Experiment gives ZnCr2Se4 (Fd-3m) a = 10.498 Å (cubic spinel, 300 K, X-ray diffraction). Within MS2, ZnCr2Se4 (space group Fd-3m, cubic) is found to have a lattice constant a of 10.492 Å. Experimentally, SmPO4 (P21/c) has b = 6.888 Å (diffraction, on the paper's own axes). samarium phosphate (space group P21/c, monoclinic) was studied in RPBE, where its lattice constant a equals 6.445 Å, its lattice constant b equals 7.044 Å, its lattice constant c equals 8.212 Å and its cell angle β equals 125.21 degrees. Sn3Ge4C (space group P3m1, trigonal) (+1% uniaxial strain along [0001]) was studied in r2SCAN meta-GGA, where its lattice constant a equals 4.042 Å, its lattice constant c equals 13.66 Å, its density equals 5.657 g/cm³, its mean distance to the nearest neighbour equals 2.392 Å, its shortest distance from C to its first shell of neighbours equals 2.020 Å and its longest distance from C to its first shell of neighbours equals 2.020 Å. Measurements on NbPt3 (P21/m) find b = 5.537 Å (on the paper's own axes). beta-NbPt3 was studied in HSE06 hybrid DFT, where its lattice constant a equals 4.891 Å, its lattice constant b equals 5.518 Å, its lattice constant c equals 9.328 Å and its cell angle β equals 100.94 degrees. Co5Te6 (space group R-3, rhombohedral) was studied in r2SCAN meta-GGA, where its lattice constant a equals 6.661 Å, its lattice constant c equals 16.10 Å, its density equals 8.539 g/cm³, its mean distance to the nearest neighbour equals 2.559 Å and its shortest distance between two atoms equals 2.549 Å. Ta8Co2AlGa (space group P422, tetragonal) was studied in r2SCAN meta-GGA, where its lattice constant a equals 6.239 Å, its lattice constant c equals 5.008 Å, its density equals 14.16 g/cm³, its mean distance to the nearest neighbour equals 2.547 Å, its shortest distance from Ga to its first shell of neighbours equals 2.504 Å and its longest distance from Ga to its first shell of neighbours equals 2.759 Å. Within DFT (PBEsol), WNb4 (space group P-1, triclinic) is found to have a lattice constant a of 2.810 Å, a lattice constant b of 4.581 Å, a lattice constant c of 7.077 Å, a density of 10.81 g/cm³, a mean distance to the nearest neighbour of 2.782 Å and a mean distance from W to its 8 nearest neighbours of 2.796 Å. Within r2SCAN meta-GGA, the B_N defect in CaNiCN (space group P4/nmm, tetragonal) (1 in 8) is found to have a lattice constant a of 3.477 Å, a lattice constant c of 7.438 Å, a mean distance from the doped site to its nearest neighbour of 1.415 Å and a change in volume per atom of 2.262 %. Sc2AlN3 (space group I4/mmm, tetragonal) was studied in HSE06 hybrid DFT, where its lattice constant a equals 3.111 Å, its lattice constant c equals 12.99 Å, its density equals 4.199 g/cm³, its mean distance to the nearest neighbour equals 2.085 Å, its shortest distance from Sc to its first shell of neighbours equals 2.106 Å and its longest distance from Sc to its first shell of neighbours equals 2.325 Å. Au substituting for Pt (next to 6 Y) in Y6Pt13Ga4 (space group Im-3m) (1 in 26) was studied in r2SCAN meta-GGA, where its lattice constant a equals 9.510 Å, its mean distance from the doped site to its 6 nearest neighbours equals 2.913 Å and its change in volume per atom equals 0.421 %. Mg3Zn2Te5 (space group I-4m2, tetragonal) was studied in r2SCAN meta-GGA, where its lattice constant a equals 4.460 Å, its lattice constant c equals 31.84 Å, its density equals 4.413 g/cm³, its mean distance to the nearest neighbour equals 2.719 Å, its shortest distance from Te to its first shell of neighbours equals 2.677 Å and its longest distance from Te to its first shell of neighbours equals 2.785 Å. Within r2SCAN meta-GGA, TiRuSi (space group Pnma) is found to have a lattice constant a of 6.121 Å, a lattice constant b of 3.977 Å, a lattice constant c of 7.109 Å, a density of 6.794 g/cm³, a mean distance to the nearest neighbour of 2.484 Å and a shortest distance from Ru to its first shell of neighbours of 2.377 Å. Within r2SCAN meta-GGA, the N_S defect (site 2 of 3) in Sc5GeS5 (space group C2/m, monoclinic) (1 in 20) is found to have a lattice constant a of 11.74 Å, a lattice constant b of 5.232 Å, a lattice constant c of 7.402 Å, a mean distance from the doped site to its 5 nearest neighbours of 2.303 Å and a change in volume per atom of -1.327 %. Within r2SCAN meta-GGA, the Fe_Co defect in U2Co2Al (space group P4/mbm, tetragonal) (1 in 12) is found to have a lattice constant a of 7.053 Å, a lattice constant c of 3.347 Å, a mean distance from the doped site to its 9 nearest neighbours of 2.694 Å and a change in volume per atom of -0.192 %. Cd3Be5S4Se4 (space group P3m1, trigonal) (at 4 GPa) was studied in HSE06 hybrid DFT, where its lattice constant a equals 3.681 Å, its lattice constant c equals 25.31 Å, its density equals 4.622 g/cm³, its mean distance to the nearest neighbour equals 2.223 Å, its shortest distance from Be to its first shell of neighbours equals 2.037 Å and its longest distance from Be to its first shell of neighbours equals 2.242 Å. In the lab, Ba2In2O5 (Ima2) shows a = 16.754, b = 6.105, c = 5.973 Å (diffraction, on the paper's own axes). orthorhombic barium indate was studied in HSE06 hybrid DFT, where its lattice constant a equals 16.61 Å, its lattice constant b equals 6.145 Å and its lattice constant c equals 5.979 Å. Cd2ZnS2Se (space group P3m1, trigonal) (at 1.5 GPa) was studied in DFT (PBEsol), where its lattice constant a equals 4.013 Å, its lattice constant c equals 10.01 Å, its density equals 5.153 g/cm³, its mean distance to the nearest neighbour equals 2.442 Å, its shortest distance from Zn to its first shell of neighbours equals 2.400 Å and its longest distance from Zn to its first shell of neighbours equals 2.415 Å. Within r2SCAN meta-GGA, Ca2SF2 (space group I4/mmm) is found to have a lattice constant a of 3.698 Å, a lattice constant c of 12.03 Å, a density of 3.032 g/cm³, a mean distance to the nearest neighbour of 2.453 Å and a mean distance from Ca to its 4 nearest neighbours of 2.293 Å. The N_O defect (site 4 of 4) in BaSr2Ti3O9 (space group P4/mmm, tetragonal) (11.1% N) was studied in r2SCAN meta-GGA, where its lattice constant a equals 3.943 Å, its lattice constant c equals 11.96 Å and its change in volume per atom equals 1.239 %. Co6LiZnGa4 (space group I4/mmm, tetragonal) was studied in r2SCAN meta-GGA, where its lattice constant a equals 4.014 Å, its lattice constant c equals 16.86 Å, its density equals 8.616 g/cm³, its mean distance to the nearest neighbour equals 2.425 Å, its shortest distance from Li to its first shell of neighbours equals 2.460 Å and its longest distance from Li to its first shell of neighbours equals 2.839 Å. In experiments on PtCu3 (Pm-3m), a = 3.68 Å (cP4). Within HSE06+D3, PtCu3 (space group Pm-3m, cubic) is found to have a lattice constant a of 3.640 Å. In experiments on FeSbO4 (rutile, P42/mnm), the density is 6 g/cm³ (powder). Within r2SCAN meta-GGA, iron antimonate (space group Cmmm, orthorhombic) is found to have a lattice constant a of 6.472 Å, a lattice constant b of 6.706 Å, a lattice constant c of 3.077 Å, a density of 6.009 g/cm³, a mean distance to the nearest neighbour of 1.982 Å and a mean distance from Sb to its 6 nearest neighbours of 1.992 Å. Within r2SCAN meta-GGA, Sn substituting for Pb in La5Pb3Sb (space group P63/mcm) (8.33% Sn) is found to have a lattice constant a of 9.845 Å, a lattice constant c of 7.336 Å, a mean distance from the doped site to its 13 nearest neighbours of 3.777 Å and a change in volume per atom of -0.219 %. Within r2SCAN meta-GGA, BaAgNiAl5 (space group C2/m, monoclinic) (+0.75% uniaxial strain along [010]) is found to have a lattice constant a of 8.349 Å, a lattice constant b of 10.29 Å, a lattice constant c of 8.344 Å, a density of 4.661 g/cm³, a mean distance to the nearest neighbour of 2.566 Å and a shortest distance from Ni to its first shell of neighbours of 2.312 Å.